Within r2SCAN, the (001) surface of FeGaAl (space group Pmmm) (ending in half a plane of Al over FeGa) is found to have an E_vac − EF of 4.53 eV.

In20.3Zn16.9Si5.1O57.6 glass was studied in r2SCAN with HSE06's shift (remark: a learned potential made the glass), where its n (λ = 633 nm) equals 2.013.

Ba5V5O14 (space group P-3m1) (at 8 GPa) was studied in HSE06 (remark: doubtful), where its total magnetic moment per atom equals 0.21 μ_B/atom.

Within r2SCAN, Y2Pd4GaAl3 (space group P-4m2) is found to have a mean atomic volume of 18.4 Å³ per atom.

The Al_{Hf} defect in HfO2 glass (average over sites) was studied in HSE06 (remark: this method failed its lab check; a learned potential made the glass; the carrier often lies away from the defect), where its (0/-) thermodynamic transition level above the valence band edge equals 1.07 eV and its (0/-) thermodynamic transition level below the conduction band edge equals 4.55 eV.

Within r2SCAN+U+rVV10, C12H18Mn3N4O18 (space group P-1) is found to have a C 2p PDOS per atom integrated over occupied states of 2.0, a normalized first moment of the occupied C 2p projected density of states about the VBM of -6.44 eV, an O 2p PDOS per atom integrated over occupied states of 4.9 and a normalized first moment of the occupied O 2p projected density of states about the VBM of -4.92 eV.

Au4B (space group R-3m) was studied in PBEsol+SOC, where its near-Fermi-level density of states (DOS, window half-width ≈ 0.2 eV) equals 0.356 states/eV per atom.

Within r2SCAN, KEuP3O9 (space group P-6c2) is found to have a CBM effective mass of 0.53 m₀.

Within r2SCAN, NaCu2PSe4 (space group I-42m) is found to have an average Bader charge of Na of 0.85 e, an average Bader charge of Cu of 0.43 e, an average Bader charge of P of 0.49 e and an average Bader charge of Se of -0.55 e.

D022 tantalum trialuminide was studied in revPBE+D3, where its formation energy from the elements equals -0.35 eV per atom. Measurements on TaAl3 (I4/mmm) find a formation enthalpy of -95.3 kJ/mol (298 K, Knudsen effusion mass spectrometry).

Y2Sc3Se6 (space group C2/m) was studied in r2SCAN, where its unscreened Drude ħω_p equals 3.94 eV, its smallest eigenvalue of the unscreened plasma frequency tensor equals 3.59 eV, its position of the lowest plasmon resonance equals 17.75 eV, its solar-weighted absorptance of an optically thick sample equals 59 %, its T_lum (film thickness 10 nm) equals 85 % and its spectral extent of optical hyperbolicity equals 0.00 eV.

Within HSE06, FrTl(SO4)2 (space group R-3) is found to have a calculated E_gap of 4.29 eV.

SrCaNBr (space group R-3m) was studied in PET-OMAD-S+D3(BJ) (machine-learned potential), where its formation energy from the elements equals -1.65 eV per atom.

Cd3Be2Se2Te3 (space group R3m) was studied in PET-OMAD-S (machine-learned potential), where its frequency of the lowest Γ-point optical mode (negative values denote imaginary frequencies) equals 20.74 1/cm.

Within r2SCAN, Zr2TiPd4Sb4 (space group I-42m) (T = 300 K) is found to have a cubic anharmonicity of the forces at classical thermal amplitudes as a percentage of the harmonic term of 16, a Γ_4ph as a percentage of Γ_total for heat-carrying phonons of 3 and a percentage of lattice thermal conductivity from wave-like tunnelling of 1.

a (110)-oriented Mn3Pd20P6 surface (space group Fm-3m) was studied in r2SCAN, where its surface energy per unit area equals 1.37 J m-2.

CdCl2·H2O (space group C2/m) was studied in r2SCAN+rVV10, where its total magnetic moment per atom equals 0.00 μ_B/atom.

BaMg2Si2O7 (space group C2/c) (+1% uniaxial strain along [100]) was studied in PET-OMAD-S (machine-learned potential), where its mean atomic volume equals 13.2 Å³ per atom. Experiment gives unstrained BaMg2Si2O7 (C2/c) a volume of 13.19 Å³/atom (diffraction).

monoclinic tungsten violet oxide was studied in PBE+D3, where its formation energy from the elements equals -2.13 eV per atom. In the lab, W18O49 (P2/m) shows a formation enthalpy of -13800 kJ/mol (monoclinic).

Within r2SCAN, SrAl2Ge2O8 (space group P-3) (T = 300 K) is found to have a grain-interior phonon thermal conductivity parallel to a at 100 nm grain size of 3.9 W/(m K), a b-axis lattice thermal conductivity of a single 100 nm grain of 3.9 W/(m K) and a lattice thermal conductivity along the c axis within a single 100 nm grain of 2.8 W/(m K).

SrBiRhO6 (space group P-31c) was studied in HSE06, where its optical permittivity ε_opt equals 6.97, its refractive index n equals 2.64, its optical anisotropy Δn equals 1.063, its sub-gap reflectivity R equals 0.203 and its electronic polarizability equals 21.3 Å³ per formula unit.

ScHfCu4 (space group P4/mmm) was studied in r2SCAN, where its bulk modulus K equals 129 GPa.

TiNiB (space group Cmcm) was studied in r2SCAN, where its Im ε_inter at ħω = 3 eV equals 19 and its Im ε_inter at ħω = 5 eV equals 8.9.

Ag3Ni2RhO6 (space group C2/m) was studied in r2SCAN+U, where its Ni-site Vzz equals -0.82 ×10²¹ V/m², its asymmetry parameter of the electric field gradient at Ni equals 0.08, its Ni NQCC (absolute value) equals 3.22 MHz and its highest nuclear quadrupole resonance frequency of nickel equals 1.61 MHz.